DFT results

Calculations on beta-CuCNS (R3m, no. 160) (-0.8% [112̄0] uniaxial strain) with r²SCAN yield a volume of 16.9 Å³/atom. Measurements on unstrained CuCNS (Pbca) find a volume of 16.53 Å³/atom (diffraction). Calculations on ReRhP2 (P21/m) with r2SCAN+rVV10 yield a volume of 13.8 Å³/atom. With r²SCAN, we obtain for SrFeOSe (Cmc21) a volume of 20.9 Å³/atom. Calculations on MgCdO₂ (R3̄m, no. 166) with r²SCAN yield a volume of 11.1 Å³/atom.